First-principles data

Within LDA, β-lithium antimonide is found to have a calculated minimum direct band gap of 2.755 eV. Measurements on Li3Sb (Fm-3m) find a smallest direct gap of 3.1 eV (film, optical). Within HSE06, rhombohedral aluminum carbide (R-3m) is found to have a calculated minimum direct band gap of 2.911 eV. Within HSE06+D3(BJ), cadmium metaarsenate (P-31m) (+3% biaxial strain in the (0001) plane) is found to have a calculated minimum direct band gap of 3.498 eV. Within GLLB-SC, a sheet of In4N3Cl3 is found to have a calculated minimum direct band gap of 2.055 eV.